Simulation summary

WRu₃ (P6̄m2)
functional: r²SCAN
plasma energy ħω_p along a: 7.2 eV
plasma energy along the c axis: 6.5 eV

Pt₅AlP (P4/mmm)
functional: r²SCAN
plasma energy ħω_p along a: 2.8 eV
plasma energy along the c axis: 3.5 eV

high-temperature LaIr₂Si₂
functional: r²SCAN
plasma energy ħω_p along a: 4.6 eV
plasma energy along the c axis: 2.2 eV

ScZr₂N₃ (Immm)
functional: r²SCAN
plasma energy ħω_p: 6.9 eV
⟨v_F²⟩^(1/2): 0.93 ×10⁶ m/s
DOS at E_F summed over both spin channels: 0.25 per eV per atom
λ: 0.53
transport electron-phonon coupling constant: 0.66
energy below which phonons contribute 50% of the transport coupling constant λ_tr: 34 meV

V₃CP (Cmcm)
functional: r²SCAN
plasma energy ħω_p: 3.7 eV
⟨v_F²⟩^(1/2): 0.27 ×10⁶ m/s
DOS at E_F summed over both spin channels: 0.77 per eV per atom
λ: 0.67
transport electron-phonon coupling constant: 0.76
energy below which phonons contribute 50% of the transport coupling constant λ_tr: 27 meV

Pt₂CuAl (P4/mmm)
functional: PBEsol with spin–orbit coupling
plasma energy ħω_p: 3.9 eV
⟨v_F²⟩^(1/2): 0.64 ×10⁶ m/s
DOS at E_F summed over both spin channels: 0.19 per eV per atom
λ: 0.17
transport electron-phonon coupling constant: 0.18
energy below which phonons contribute 50% of the transport coupling constant λ_tr: 10 meV

CaGe3 (I4/mmm)
functional: r²SCAN
plasma energy ħω_p: 4.8 eV
⟨v_F²⟩^(1/2): 0.72 ×10⁶ m/s
DOS at E_F summed over both spin channels: 0.35 per eV per atom
λ: 0.98
transport electron-phonon coupling constant: 1.03
energy below which phonons contribute 50% of the transport coupling constant λ_tr: 10 meV
experiment: electron–phonon coupling constant = 0.72 (by McMillan's formula, McMillan formula)

Y₃Ir₂In₃ (P6̄2m)
functional: PBEsol with spin–orbit coupling
plasma energy ħω_p along a: 2.8 eV
plasma energy along the c axis: 4.4 eV

Zr2IrSi2 (P4/mbm)
functional: PBEsol with spin–orbit coupling
plasma energy ħω_p along a: 1.8 eV
plasma energy along the c axis: 3.0 eV

breithauptite (NiSb) (P63/mmc)
functional: r²SCAN
plasma energy ħω_p: 6.4 eV
⟨v_F²⟩^(1/2): 0.82 ×10⁶ m/s
DOS at E_F summed over both spin channels: 0.41 per eV per atom
λ: 0.28
transport electron-phonon coupling constant: 0.31
energy below which phonons contribute 50% of the transport coupling constant λ_tr: 14 meV

Sr₅Zn₃ (P4/mmm)
functional: r²SCAN
plasma energy ħω_p: 3.8 eV
⟨v_F²⟩^(1/2): 0.52 ×10⁶ m/s
logarithmic average phonon frequency ω_log: 9.4 meV
coupling-weighted RMS phonon energy: 10 meV
electron-phonon coupling constant λ times mean square phonon energy: 33 meV²
phonon energy at 50% of the integrated e-ph coupling strength λ: 9.7 meV

Pd₃Ga₇ (Im3̄m)
functional: r²SCAN
plasma energy ħω_p: 5.2 eV
⟨v_F²⟩^(1/2): 0.94 ×10⁶ m/s
DOS at E_F summed over both spin channels: 0.20 per eV per atom
λ: 0.39
transport electron-phonon coupling constant: 0.39
energy below which phonons contribute 50% of the transport coupling constant λ_tr: 10 meV

TiPdPtAu (I4̄m2)
functional: PBEsol with spin–orbit coupling
plasma energy ħω_p: 4.1 eV
⟨v_F²⟩^(1/2): 0.51 ×10⁶ m/s
logarithmic average phonon frequency ω_log: 17 meV
coupling-weighted RMS phonon energy: 20 meV
electron-phonon coupling constant λ times mean square phonon energy: 62 meV²
phonon energy at 50% of the integrated e-ph coupling strength λ: 19 meV

Sr₂Cu₃AlGe₄ (P4̄m2)
functional: r²SCAN
plasma energy ħω_p along a: 5.2 eV
plasma energy along the c axis: 2.5 eV

ZrCuSi₂ (P4/nmm)
functional: r²SCAN
plasma energy ħω_p: 4.3 eV
⟨v_F²⟩^(1/2): 0.56 ×10⁶ m/s
DOS at E_F summed over both spin channels: 0.35 per eV per atom
λ: 0.38
transport electron-phonon coupling constant: 0.39
energy below which phonons contribute 50% of the transport coupling constant λ_tr: 25 meV

La3SnO (Pm-3m)
functional: PBEsol with spin–orbit coupling
plasma energy ħω_p: 4.7 eV
⟨v_F²⟩^(1/2): 0.49 ×10⁶ m/s
DOS at E_F summed over both spin channels: 0.89 per eV per atom
λ: 0.62
transport electron-phonon coupling constant: 0.62
energy below which phonons contribute 50% of the transport coupling constant λ_tr: 11 meV